According to lab measurements, Ca3N2 (α, anti-α-Mn2O3 type, Ia-3, Z = 16, powder, Debye-Scherrer X-ray diffraction) has a cell volume of 1510 Å³.

According to lab measurements, Y5Os4Ge10 (Sc5Co4Si10 type, P4/mbm, Z = 2) has a cell volume of 726.9 Å³.

In the laboratory, Tb3ReO7 (Cmcm, Z = 4, diffraction) shows a cell volume of 573.8 Å³.

In the laboratory, TbMg2 (MgZn2 type (C14), P63/mmc, Z = 4) shows a cell volume of 315.1 Å³.